{"formula": "LaAlTeSe", "sg": "Pm", "xc": "r²SCAN", "E_f [eV per atom]": -1.4}
{"formula": "NaTmGe2O6", "sg": "C2/c", "xc": "r²SCAN", "energy offset between the first and second valence bands [eV]": 0.00}
{"formula": "AgGa3As2Se2", "sg": "P-4m2", "case": "O replacing As, Δμ at the growth limit of lowest defect ΔH_f", "xc": "r2SCAN with HSE06 band edges", "E_form at the VBM (q = +1) [eV]": 1.81, "E_form at the VBM (q = 0) [eV]": 2.52, "E_form at the VBM (q = -1) [eV]": 3.50}
{"formula": "12R-Cs2NaCrF6", "case": "T = 300 K", "xc": "r2SCAN+U", "frequency ω at which the normalized cumulative κ_L reaches 50% [cm^-1]": 35, "frequency ω at which the normalized cumulative κ_L reaches 90% [cm^-1]": 86}
{"formula": "YScZn4", "sg": "C2/m", "case": "in the unit cell of YScAg4", "xc": "PBEsol", "lowest ω_opt(Γ) (< 0 if imaginary) [cm^-1]": -49.22}
{"formula": "Sr3Mg6In5", "sg": "Immm", "xc": "r²SCAN", "Sr 4d partial density of states at the Fermi level per eV per Sr atom": 0.60, "In 5s partial density of states at the Fermi level per eV per In atom": 0.047, "In 5p partial density of states at the Fermi level per eV per In atom": 0.78}
{"formula": "Gd4Ni6Al23", "sg": "C2/m", "xc": "r²SCAN", "calculated band gap E_g [eV]": 0.0}
{"formula": "BiInO3", "sg": "C2/c", "experimental value": "BiInO3 (Pna21): volume = 13.99 Å³/atom (diffraction)", "xc": "r²SCAN", "mean atomic volume [Å3/atom]": 15}
{"formula": "Li2USe3", "sg": "C2/m", "xc": "r²SCAN", "current spin polarization [%]": 100}
{"formula": "Rb2KAg3Sb2", "sg": "R-3m", "case": "ε_biax = +1% in the (10-10) plane", "xc": "PBEsol", "remark": "doubtful", "directionally averaged hole effective mass (harmonic mean) [m₀]": 0.687}
{"formula": "CuAgCdGeS2Te2", "sg": "C2", "xc": "PET-OMat-S (machine-learned potential)", "lowest ω_opt(Γ) (< 0 if imaginary) [cm^-1]": 30.69}
{"formula": "YBiTe3", "sg": "R3m", "case": "T = 600 K", "xc": "r2SCAN+rVV10", "force from third-order IFCs as % of that from second-order IFCs at classical thermal displacements": 28, "four-phonon share of heat-carrying phonon scattering in per cent": 12, "percentage contribution of tunneling to thermal conductivity": 6}
{"formula": "Cu2SnS3", "sg": "Cmc21", "xc": "r2SCAN + SOC", "remark": "The undoped crystal's own electrons and holes change the coefficient by 10 μV/K or more up to 10¹⁹ per cm³ at 300 K, up to 10²⁰ at 600 K and up to 10²⁰ at 900 K, and the second set's often at heavier doping and lower temperature too. Those values, of which some even have their sign reversed, hang on the gap, and on giving electrons and holes the same relaxation time. r2SCAN usually makes a gap too narrow. HSE06 gives these bands a gap of 0.70 eV", "S (undoped, τ ∝ 1/DOS, 300 K) [μV K⁻¹]": -63, "S (undoped, τ ∝ 1/DOS, 600 K) [μV K⁻¹]": -38, "S (undoped, τ ∝ 1/DOS, 900 K) [μV K⁻¹]": -28}
{"formula": "K3CdNi2F9", "sg": "P-3m1", "xc": "r2SCAN+U", "electron effective mass m* [m₀]": 0.62}
{"formula": "CsSiTe3", "sg": "P-1", "xc": "HISS+SOC", "lowest ω_opt(Γ) (< 0 if imaginary) [cm^-1]": 29.76}
{"formula": "CeNCl", "sg": "R-3m", "xc": "r2SCAN+rVV10", "out-of-plane distance between a layer's outermost nuclei [Å]": 6.47, "layer strain upon isolation from the bulk [%]": 0.0, "bulk interlayer spacing [Å]": 9.36, "min. interlayer contact length [Å]": 3.67}